Compound  Space group  Case  Method  Remark  Result  expt.
bcc Nb  -  -  PBE  -  mean linear thermal expansion coefficient at 300 K 7.617 10⁻⁶/K; mean Grüneisen parameter at 300 K 1.701; heat capacity at constant pressure at 300 K 25.21 J/(mol K); entropy at 298.15 K 36.51 J/(mol K)  linear thermal expansion coefficient 7.1 10⁻⁶/K (295 K), Grüneisen parameter 1.58, heat capacity 24.5 J/(mol K) (298 K), standard entropy 36.4 J/(mol K) (298.15 K, evaluated compilation)
ordered CdTe0.75S0.25  P-43m, cubic  -  PBEsol  -  mean linear thermal expansion coefficient at 300 K 5.012 10⁻⁶/K; mean Grüneisen parameter at 300 K 0.543; heat capacity at constant pressure at 300 K 48.32 J/(mol K); entropy at 298.15 K 89.80 J/(mol K)  -
Zn3CdTe4  P-43m  -  PBEsol  -  mean linear thermal expansion coefficient at 300 K 7.628 10⁻⁶/K; mean Grüneisen parameter at 300 K 0.818; heat capacity at constant pressure at 300 K 194.00 J/(mol K); entropy at 298.15 K 340.24 J/(mol K)  -
B3 BeSe  -  -  PBEsol  -  mean linear thermal expansion coefficient at 300 K 6.761 10⁻⁶/K; mean Grüneisen parameter at 300 K 0.835; heat capacity at constant pressure at 300 K 39.54 J/(mol K); entropy at 298.15 K 43.34 J/(mol K)  -
KMgSb  P4/nmm  -  PBEsol  -  mean linear thermal expansion coefficient at 300 K 21.87 10⁻⁶/K; mean Grüneisen parameter at 300 K 1.248; heat capacity at constant pressure at 300 K 73.56 J/(mol K); entropy at 298.15 K 118.08 J/(mol K)  -
magnesium bismuth antimonide (Mg6BiSb3)  Cm, monoclinic  -  PBEsol  -  mean linear thermal expansion coefficient at 300 K 17.34 10⁻⁶/K; mean Grüneisen parameter at 300 K 1.524; heat capacity at constant pressure at 300 K 242.9 J/(mol K); entropy at 298.15 K 391.6 J/(mol K)  -
ordered CuAl0.5Ga0.5Se2  I-4, tetragonal  -  PET-OMAD-S (machine-learned potential)  -  mean linear thermal expansion coefficient at 300 K 7.217 10⁻⁶/K; mean Grüneisen parameter at 300 K 0.819; heat capacity at constant pressure at 300 K 93.80 J/(mol K); entropy at 298.15 K 142.28 J/(mol K)  -
ScNi intermetallic  Pm-3m, cubic  -  PBEsol  -  mean linear thermal expansion coefficient at 300 K 11.94 10⁻⁶/K; mean Grüneisen parameter at 300 K 1.631; heat capacity at constant pressure at 300 K 48.98 J/(mol K); entropy at 298.15 K 68.92 J/(mol K)  -
Ti2CN  P4/mmm, tetragonal  -  PET-OMAD-S (machine-learned potential)  -  mean linear thermal expansion coefficient at 300 K 6.921 10⁻⁶/K; mean Grüneisen parameter at 300 K 1.773; heat capacity at constant pressure at 300 K 70.52 J/(mol K); entropy at 298.15 K 52.76 J/(mol K)  TiC0.5N0.5 (alloy, Fm-3m): linear thermal expansion coefficient 8.8 10⁻⁶/K (298 to 1273 K, high-temperature powder XRD)
fcc Ag  -  -  LDA  -  mean linear thermal expansion coefficient at 300 K 15.00 10⁻⁶/K; mean Grüneisen parameter at 300 K 2.478; heat capacity at constant pressure at 300 K 25.16 J/(mol K); entropy at 298.15 K 40.12 J/(mol K)  linear thermal expansion coefficient 19 10⁻⁶/K (at STP), Grüneisen parameter 2.4 (300 K, nominal value), heat capacity 6.095 cal/(mol K) (fcc), standard entropy 42.55 J/(mol K) (native silver, 298 K)
B1 CaTe  -  -  PBEsol  -  mean linear thermal expansion coefficient at 300 K 15.55 10⁻⁶/K; mean Grüneisen parameter at 300 K 1.477; heat capacity at constant pressure at 300 K 49.22 J/(mol K); entropy at 298.15 K 80.98 J/(mol K)  standard entropy 77 J/(mol K) (cubic)
xenotime YPO4  I4_1/amd, tetragonal  -  PET-OMAD-S (machine-learned potential)  -  mean linear thermal expansion coefficient at 300 K 4.663 10⁻⁶/K; thermal expansion coefficient across the c axis at 300 K 4.238 10⁻⁶/K; thermal expansion coefficient along the c axis at 300 K 5.514 10⁻⁶/K; mean Grüneisen parameter at 300 K 0.825; heat capacity at constant pressure at 300 K 101.22 J/(mol K); entropy at 298.15 K 94.56 J/(mol K)  linear thermal expansion coefficient 6.2 10⁻⁶/K (zircon, 293 to 1273 K, dilatometer), linear thermal expansion coefficient 6 10⁻⁶/K (zircon, along c, 293 to 1293 K, high-temperature XRD), heat capacity 99.24 J/(mol K) (298.15 K, experimental value quoted from Gavrichev et al. 2010), standard entropy 93.84 J/(mol K) (298.15 K, experimental value quoted from Gavrichev et al. 2010)
rocksalt NaI  -  -  PBEsol  -  mean linear thermal expansion coefficient at 300 K 41.05 10⁻⁶/K; mean Grüneisen parameter at 300 K 1.743; heat capacity at constant pressure at 300 K 52.08 J/(mol K); entropy at 298.15 K 97.18 J/(mol K)  linear thermal expansion coefficient 47 10⁻⁶/K (NaCl type), Grüneisen parameter 1.71 (high-temperature limit, thermal expansion data), heat capacity 52.26 J/(mol K) (rock salt, single crystal, 295 K), standard entropy 98.5 J/(mol K) (298 K)
LaY3As4  Pm-3m  -  PBEsol  -  mean linear thermal expansion coefficient at 300 K 10.01 10⁻⁶/K; mean Grüneisen parameter at 300 K 1.487; heat capacity at constant pressure at 300 K 193.52 J/(mol K); entropy at 298.15 K 281.52 J/(mol K)  -
NaCl-type LaSe  -  -  PBEsol  -  mean linear thermal expansion coefficient at 300 K 10.31 10⁻⁶/K; mean Grüneisen parameter at 300 K 1.619; heat capacity at constant pressure at 300 K 49.78 J/(mol K); entropy at 298.15 K 80.18 J/(mol K)  heat capacity 11.757 cal/(mol K) (298 K), standard entropy 19.4 cal/(mol K) (298 K)
MgCN2  C2/m, monoclinic  -  PBEsol  -  mean linear thermal expansion coefficient at 300 K 10.82 10⁻⁶/K; mean Grüneisen parameter at 300 K 1.226; heat capacity at constant pressure at 300 K 65.60 J/(mol K); entropy at 298.15 K 56.52 J/(mol K)  -
zirconium indium nitride (ZrIn3N4)  Pm-3m, cubic  -  PBEsol  -  mean linear thermal expansion coefficient at 300 K 11.89 10⁻⁶/K; mean Grüneisen parameter at 300 K 2.291; heat capacity at constant pressure at 300 K 178.40 J/(mol K); entropy at 298.15 K 202.64 J/(mol K)  -
rocksalt NaH  -  -  PBEsol  doubtful  mean linear thermal expansion coefficient at 300 K 34.47 10⁻⁶/K; mean Grüneisen parameter at 300 K 1.213; heat capacity at constant pressure at 300 K 35.58 J/(mol K); entropy at 298.15 K 38.12 J/(mol K)  linear thermal expansion coefficient 64 10⁻⁶/K (300 to 673 K), heat capacity 36.4 J/(mol K) (298.15 K, evaluated compilation), standard entropy 40 J/(mol K) (298.15 K, evaluated compilation)
rocksalt BaO  -  -  PBEsol  -  mean linear thermal expansion coefficient at 300 K 15.11 10⁻⁶/K; mean Grüneisen parameter at 300 K 1.874; heat capacity at constant pressure at 300 K 48.32 J/(mol K); entropy at 298.15 K 73.70 J/(mol K)  linear thermal expansion coefficient 12.8 10⁻⁶/K, Grüneisen parameter 1.56, heat capacity 47.78 J/(mol K), standard entropy 72.1 J/(mol K) (cubic, 298 K)
zincblende InP  -  at 6 GPa  LDA  -  mean linear thermal expansion coefficient at 300 K 0.942 10⁻⁶/K; mean Grüneisen parameter at 300 K 0.173; heat capacity at constant pressure at 300 K 44.20 J/(mol K); entropy at 298.15 K 62.50 J/(mol K)  InP (F-43m) at ambient pressure: linear thermal expansion coefficient 4.55 10⁻⁶/K, Grüneisen parameter 0.6 (high-temperature value, thermal expansion), standard entropy 59.8 J/(mol K) (298.15 K, evaluated compilation); InP (cubic, F-43m) at ambient pressure: heat capacity 45.44 J/(mol K)
B3PN2  Imm2, orthorhombic  -  PET-OMAD-S (machine-learned potential)  -  mean linear thermal expansion coefficient at 300 K 2.440 10⁻⁶/K; mean Grüneisen parameter at 300 K 0.748; heat capacity at constant pressure at 300 K 70.26 J/(mol K); entropy at 298.15 K 37.944 J/(mol K)  -
rocksalt NaCl  Fm-3m, cubic  at 4 GPa  PBEsol  -  mean linear thermal expansion coefficient at 300 K 21.63 10⁻⁶/K; mean Grüneisen parameter at 300 K 1.442; heat capacity at constant pressure at 300 K 48.12 J/(mol K); entropy at 298.15 K 63.20 J/(mol K)  NaCl (Fm-3m) at ambient pressure: linear thermal expansion coefficient 40 10⁻⁶/K (300 K), Grüneisen parameter 1.6; NaCl (halite, Fm-3m) at ambient pressure: standard entropy 72.1 J/(mol K) (298.15 K); NaCl (rock salt, Fm-3m) at ambient pressure: heat capacity 49.8 J/(mol K) (273 K)
Cu3Au-type Ir3Ta  -  -  PET-OMAD-S (machine-learned potential)  -  mean linear thermal expansion coefficient at 300 K 5.964 10⁻⁶/K; mean Grüneisen parameter at 300 K 2.131; heat capacity at constant pressure at 300 K 96.64 J/(mol K); entropy at 298.15 K 137.84 J/(mol K)  -
zinc telluride (ZnTe)  F-43m, cubic  -  PET-OMAD-S (machine-learned potential)  -  mean linear thermal expansion coefficient at 300 K 8.366 10⁻⁶/K; mean Grüneisen parameter at 300 K 0.865; heat capacity at constant pressure at 300 K 48.36 J/(mol K); entropy at 298.15 K 81.58 J/(mol K)  linear thermal expansion coefficient 8.2 10⁻⁶/K (300 K), Grüneisen parameter 0.07 (zincblende, low-temperature limit, from thermal expansion), heat capacity 49.52 J/(mol K) (298.15 K, adiabatic calorimetry), standard entropy 77.8 J/(mol K) (zincblende, 298 K)
MgCdTe2  Cm  -  PET-OMAD-S (machine-learned potential)  -  mean linear thermal expansion coefficient at 300 K 4.509 10⁻⁶/K; mean Grüneisen parameter at 300 K 0.430; heat capacity at constant pressure at 300 K 95.88 J/(mol K); entropy at 298.15 K 174.88 J/(mol K)  -
rocksalt BaSe  Fm-3m, cubic  -  PET-OMAD-S (machine-learned potential)  -  mean linear thermal expansion coefficient at 300 K 14.96 10⁻⁶/K; mean Grüneisen parameter at 300 K 1.507; heat capacity at constant pressure at 300 K 50.00 J/(mol K); entropy at 298.15 K 93.36 J/(mol K)  standard entropy 89.6 J/(mol K) (298 K)
BaMg2As2  C2/m  -  PBEsol  -  mean linear thermal expansion coefficient at 300 K 12.63 10⁻⁶/K; mean Grüneisen parameter at 300 K 1.257; heat capacity at constant pressure at 300 K 119.20 J/(mol K); entropy at 298.15 K 172.60 J/(mol K)  -
beta-GaN  -  -  PET-OMAD-S (machine-learned potential)  -  mean linear thermal expansion coefficient at 300 K 4.079 10⁻⁶/K; mean Grüneisen parameter at 300 K 0.842; heat capacity at constant pressure at 300 K 35.94 J/(mol K); entropy at 298.15 K 33.62 J/(mol K)  GaN (P63mc): standard entropy 36.5 J/(mol K) (powder, 298 K, heat-capacity calorimetry); GaN (hexagonal, P63mc): linear thermal expansion coefficient 5.59 10⁻⁶/K (used for in-plane mismatch); GaN (wurtzite, P63mc): heat capacity 35.3 J/(mol K) (300 K)
magnesium telluride (MgTe)  Cmc2_1, orthorhombic  -  PBEsol  -  mean linear thermal expansion coefficient at 300 K 2.637 10⁻⁶/K; mean Grüneisen parameter at 300 K 0.247; heat capacity at constant pressure at 300 K 47.00 J/(mol K); entropy at 298.15 K 78.46 J/(mol K)  MgTe (hexagonal, P63mc): standard entropy 74.5 J/(mol K) (298 K)
rock-salt LiCl  Fm-3m  at 2.5 GPa  PBE  -  mean linear thermal expansion coefficient at 300 K 33.98 10⁻⁶/K; mean Grüneisen parameter at 300 K 1.813; heat capacity at constant pressure at 300 K 48.12 J/(mol K); entropy at 298.15 K 55.70 J/(mol K)  LiCl (Fm-3m) at ambient pressure: linear thermal expansion coefficient 43 10⁻⁶/K (273 K), heat capacity 48 J/(mol K) (298.15 K, evaluated compilation), standard entropy 59.33 J/(mol K) (298.15 K); LiCl (NaCl structure, Fm-3m) at ambient pressure: Grüneisen parameter 1.81 (from thermal data)
zircon-type LuPO4  I4_1/amd, tetragonal  -  PET-OMAD-S (machine-learned potential)  -  mean linear thermal expansion coefficient at 300 K -1.224 10⁻⁶/K; thermal expansion coefficient across the c axis at 300 K -0.439 10⁻⁶/K; thermal expansion coefficient along the c axis at 300 K -2.793 10⁻⁶/K; mean Grüneisen parameter at 300 K -0.162; heat capacity at constant pressure at 300 K 103.98 J/(mol K); entropy at 298.15 K 110.94 J/(mol K)  linear thermal expansion coefficient 6.2 10⁻⁶/K (zircon, 293 to 1273 K, dilatometer), linear thermal expansion coefficient 6 10⁻⁶/K (in the basal plane, 298 to 1273 K, high-temperature powder XRD), linear thermal expansion coefficient 7.2 10⁻⁶/K (along c, 298 to 1273 K, high-temperature powder XRD), heat capacity 99.72 J/(mol K) (298.15 K, fit to adiabatic and drop calorimetry), standard entropy 99.72 J/(mol K) (298.15 K, adiabatic calorimetry)
half-Heusler FeNbSb  -  -  PET-OMAD-S (machine-learned potential)  -  mean linear thermal expansion coefficient at 300 K 8.878 10⁻⁶/K; mean Grüneisen parameter at 300 K 1.887; heat capacity at constant pressure at 300 K 70.11 J/(mol K); entropy at 298.15 K 87.30 J/(mol K)  linear thermal expansion coefficient 8 10⁻⁶/K (powder, 300 to 1073 K, high-temperature XRD in He)